| Formula | Space group | Case | Functional | Result | measured |
|---|---|---|---|---|---|
| tetragonal Ta2Co2RuIrZn2 | P-4m2, tetragonal | - | r2SCAN + SOC | Ru orbital moment for magnetization along the c axis 0.009 Bohr magnetons; orbital contribution to the Ta magnetic moment with spins oriented along the a axis 0.000 Bohr magnetons | - |
| hexagonal V12As7 | P-6, hexagonal | - | r²SCAN | average volume per atom 14.4 Å^3/atom | - |
| hexagonal AuPt | P-6m2, hexagonal | - | rev-vdW-DF2 | min. optical phonon freq. at Γ (imag. as negative) 111.5 cm-1 | - |
| orthorhombic Ca2GeSe3 | Immm, orthorhombic | - | r2SCAN+rVV10 | C11 102 GPa; C12 17.4 GPa; C13 48.5 GPa; C22 137 GPa; C23 17.9 GPa; C33 104 GPa | - |
| tetragonal TbAgTe2 | P-421m, tetragonal | - | r2SCAN+rVV10 shifted to the HSE06 gap | RI at 589 nm (polarization ⊥ c) 3.80; index of refraction for c-polarized light (589 nm) 3.71 | - |
| monoclinic Sr2MnUO6 | P21/c, monoclinic | - | HSE | calculated minimum direct band gap 2.42 eV; calculated SOC-corrected band gap 2.34 eV | - |
| cubic HoHO | F-43m, cubic | holes in the valence band | r2SCAN + SOC | 300 K Seebeck coefficient when doped to 1e+18 carriers per cubic centimeter 772 μV K⁻¹; 300 K Seebeck coefficient when doped to 1e+19 carriers per cubic centimeter 573 μV K⁻¹; 300 K Seebeck coefficient when doped to 1e+20 carriers per cubic centimeter 376 μV K⁻¹; 300 K Seebeck coefficient when doped to 1e+21 carriers per cubic centimeter 191 μV K⁻¹ | - |
| rhombohedral TiTa5C3 | R3, rhombohedral | molybdenum at the tantalum position (Mo_Ta) (site 2 of 3), 1-in-20 replacement | r²SCAN | ΔE_sub 0.71 eV | - |
| Hf4FeN2 | Cmcm | - | r²SCAN | G-modulus 127 GPa; Young's modulus 313 GPa | - |
| hexagonal Ta4AlC2As | P-6m2, hexagonal | - | r²SCAN | bare intraband plasma frequency ħω_p 4.59 eV; smallest eigenvalue of the unscreened plasma frequency tensor 2.19 eV; position of the lowest plasmon resonance 21.83 eV; total solar absorptance of an opaque surface 44 %; light transmittance τ_v of a 10 nm layer 23 %; spectral width of the indefinite-permittivity range 0.21 eV | - |
| triclinic Zr5TiMo12O47Se | P1, triclinic | - | HSE | calculated bandgap 2.30 eV | - |
| monoclinic Sc4PAsBi2 | P2/m, monoclinic | strained +1.8% in shear between [010] and [001] | DFT-LDA | density of states within about 0.2 eV of the Fermi energy 0.336 states/eV per atom; E_strained − E_unstrained 1.077 meV atom⁻¹; stress in shear 0.867 GPa | - |
| hexagonal LaCuO2 | P63/mmc, hexagonal | - | OFR2 | average volume per atom 17.7 Å^3/atom | LaCuO2 (R-3m): volume = 18.10 Å³/atom (diffraction) |
| rhombohedral Rb4La3BiS8 | R-3m, rhombohedral | - | r2SCAN+rVV10 | enthalpy of formation -1.88 eV per atom | - |
| triclinic C7H16N2O4S | P-1, triclinic | - | r2SCAN+rVV10 | CBM effective mass 1.70 m_0 | - |
| ThAu2Cd | Fm-3m | - | r²SCAN | volumetric mass density 13.63 g cm⁻³; formation energy with respect to competing phases -46 meV atom⁻¹; cohesive energy of the solid 4.10 eV per atom; Fermi-level density of states 0.47 per eV per atom | - |
| orthorhombic YAu(110) slab | Cmcm, orthorhombic | top layer Y, then Au | r²SCAN | half the trace of the surface stress tensor (tensile positive) 0.7 N/m | - |
| hexagonal RbHgBi | P63/mmc, hexagonal | - | r2SCAN+rVV10 | G-modulus 12 GPa; Young's modulus 30 GPa | - |
| trigonal La3Ga5GeO14 | P321, trigonal | - | r2SCAN shifted to the HSE06 gap | static refractive index n(0) 1.89; high-frequency relative permittivity 3.56; refractive index at a wavelength of 589 nm 1.91; double refraction at long wavelengths 0.008; birefringence Δn at 589 nm 0.007; Abbe value 45 | - |
| tetragonal TaNbFe4Pt2 | P4/mmm, tetragonal | superlattice period 1 + 1 | vdW-DF | magnetization M 0.69 μB/atom | - |
| monoclinic V2W5 | C2/m, monoclinic | - | r²SCAN | V-site V_zz 0.24 ×10²¹ V/m²; asymmetry parameter of the electric field gradient at V 0.19; modulus of the vanadium nuclear quadrupole coupling e²Qq/h 0.307 MHz; V NQR frequency ν_NQR (highest line) 0.065 MHz | - |
| rhombohedral Cs2NaMo3F12 | R-3m, rhombohedral | - | HSE | calculated bandgap 3.50 eV | - |
| BaCr10S16 | P-1 | - | r²SCAN | linear pressure coefficient of E_g -33.1 meV/GPa; calculated volume deformation potential of the band gap a_V 1.98 eV; logarithmic volume derivative of the magnetic moment 0.32; hydrostatic bulk modulus 59.8 GPa | - |
| orthorhombic MnCoAsF | Pmmn, orthorhombic | - | r2SCAN+rVV10 | magnetization M 0.00 μB/atom | - |